First-principles data

## wurtzite SiC, at 600 K
DFT (r2SCAN) results
lattice contribution to the thermal conductivity: 170 W/mK
isotopically pure κ_ph: 180 W/mK
polycrystalline lattice thermal conductivity (100 nm grain size): 70 W/mK
lattice thermal diffusivity (D_lat): 50 mm²/s
isochoric heat capacity per unit volume: 3.33 MJ/(m³ K)
heat-capacity-weighted anharmonic linewidth (% of frequency): 0.35

## V3Ba2HP6O22 (P-1)
r²SCAN+U results
m_e* along a: 28 m_e

## grattarolaite (Fe3O7P)
r²SCAN+U results
average on-site IFC (Fe): 291 N/m
average on-site IFC (P): 969 N/m
average on-site IFC (O): 294 N/m

## rhombohedral BiBa2SbO6, N-for-O substitution (N_O), in the growth that favours it most
r²SCAN with HSE06 band edges results
defect formation energy of the 0 charge state for E_F at the valence band edge: 3.43 eV
defect formation energy of the -1 charge state for E_F at the valence band edge: 4.20 eV

## Cr2P (P-62m)
DFT (r2SCAN) results
remark: metallic, and in good metals electrons carry most of the heat
bulk modulus divided by modulus of rigidity: 1.38
longitudinal wave speed c_L: 6.14 km/s
transverse sound velocity: 3.73 km/s
v_m: 4.12 km/s
Debye temperature (Θ_D): 519 K
theoretical minimum κ_L: 1.4 W/mK

## corundum-type Ta2Mg4O9, on the r2SCAN structure
evGW0 results
theoretical bandgap energy: 7.3 eV

## InAl3As4 (Cmmm)
DFT (r2SCAN) results
remark: doubtful: it includes the strain energy of another functional's geometry
relative energy vs. I4/mmm ordering: -13.70 meV/atom

## InAgSeTe (R3m), +2.4% biaxial strain in the (0001) plane
LAK results
remark: doubtful
mean Fermi speed: 3.213 10⁵ m/s

## NbTa4Ti2 (P-1)
PET-MAD-S 1.6 (machine-learned potential) results
ΔH_f: 0.0 eV per atom

## Ga2Nb5Sb (I4/mcm)
DFT (r2SCAN) results
Fermi-level density of states: 0.21 per eV per atom

## Ag3BaTe3 (P6_3/m)
DFT (r2SCAN) results
cell volume per atom: 34 Å³ per atom

## C22H28I2N4Ni (P-1)
hybrid DFT (HSE06) results
theoretical direct band gap: 4.01 eV
theoretical energy gap including spin-orbit interaction: 3.80 eV
theoretical min. direct gap (incl. SOC): 3.84 eV

## Li2ThS3 (C2/m)
hybrid DFT (HSE06) results
theoretical direct band gap: 3.40 eV
theoretical energy gap including spin-orbit interaction: 3.32 eV
theoretical min. direct gap (incl. SOC): 3.40 eV

## SnSe2 (R-3m)
r²SCAN + SOC results
remark: The undoped crystal's own electrons and holes change the coefficient by 10 μV/K or more up to 10¹⁹ per cm³ at 600 K and up to 10²⁰ at 900 K, and the second set's often at heavier doping and lower temperature too. Those values, of which some even have their sign reversed, hang on the gap, and on giving electrons and holes the same relaxation time. r2SCAN usually makes a gap too narrow. HSE06 gives these bands a gap of 0.95 eV
electrical conductivity per relaxation time σ/τ of the undoped material at 300 K: 8.5e-05 ×10¹⁸ per Ω m s
electrical conductivity per relaxation time σ/τ of the undoped material at 600 K: 0.077 ×10¹⁸ per Ω m s
electrical conductivity per relaxation time σ/τ of the undoped material at 900 K: 0.91 ×10¹⁸ per Ω m s

## Gd3YO6 (R-3)
an estimate of Ce³⁺'s light (r²SCAN+U ΔSCF and a learned potential's force constants, scaled to measurement) results
estimated E_em (Ce³⁺, 5d→4f): 2.86 eV

## MgNaK2Br5 (Cmc2_1)
r²SCAN+rVV10 results
magnitude of C_Q(Mg): 3.12 MHz
position of the highest-frequency peak in the magnesium NQR spectrum: 0.925 MHz